Calculated properties

## W9Hg2O27 (No. 189)
HSE results
V/N: 14.3 Å³ per atom

## GaNi4Zr2Sb (No. 164), +1% [1-100] uniaxial strain
HSE results
V/N: 15.1 Å³ per atom

## Bi3AsTe3 (No. 11)
r2SCAN+rVV10 results
V/N: 33.4 Å³ per atom

## Be4ZnSeTe4 (No. 44)
PET-OMat-S (machine-learned potential) results
V/N: 22.9 Å³ per atom

## tetragonal ReCsO4 (No. 141)
GGA-PBEsol results
V/N: 21.2 Å³ per atom

## InRh3Ge2 (No. 194)
r²SCAN results
V/N: 15.7 Å³ per atom

## Zr10AlSnSb4 (I422)
r²SCAN results
V/N: 21.9 Å³ per atom

## Mo3TiZn4O12 (No. 8)
r²SCAN results
V/N: 11.0 Å³ per atom

## PaGeSe (I4/mmm)
r²SCAN results
V/N: 22.1 Å³ per atom

## InRbO2 (No. 160)
HSE results
V/N: 15.6 Å³ per atom

## Cd3Mg2Se5 (R3m)
r²SCAN results
V/N: 27.8 Å³ per atom

## TiBeRbSe3 (No. 11)
r2SCAN+rVV10 results
V/N: 24.3 Å³ per atom

## Co2Ag2TeO6 (No. 12)
GGA-PBEsol results
V/N: 13.5 Å³ per atom

## TiZrHfN3 (No. 5)
PET-OMat-S (machine-learned potential) results
V/N: 11.2 Å³ per atom

## Nb2N (I41/amd)
GGA-PBEsol results
V/N: 13.0 Å³ per atom

## CdLaSbO (No. 129)
HSE results
V/N: 23.1 Å³ per atom

## C7H13Cl2N (No. 19), 2 GPa
PET-OMAD-S+D3(BJ) (machine-learned potential) results
V/N: 7.9 Å³ per atom
experiment: C7H13Cl2N (P212121) at ambient pressure: volume 9.96 Å³/atom (293 K, diffraction)

## C12H16NiS8 (No. 1)
r2SCAN+rVV10 results
V/N: 11.6 Å³ per atom
experiment: volume 12.28 Å³/atom (293 K, diffraction)

## BaSr2BN3 (No. 123)
GGA-PBEsol results
V/N: 18.6 Å³ per atom

## GaTi5 (No. 65), +2% [001] uniaxial strain
HSE results
V/N: 16.6 Å³ per atom

## ordered MnAl0.75Ga2.25 (No. 10)
GGA-PBEsol results
V/N: 15.9 Å³ per atom

## Ni2MgLa4 (No. 9)
r²SCAN results
V/N: 27.6 Å³ per atom

## Hf3AlN (Cmcm)
r2SCAN+D3(BJ)-ATM results
V/N: 16.5 Å³ per atom

## MoNbC (No. 43)
r²SCAN results
V/N: 13.1 Å³ per atom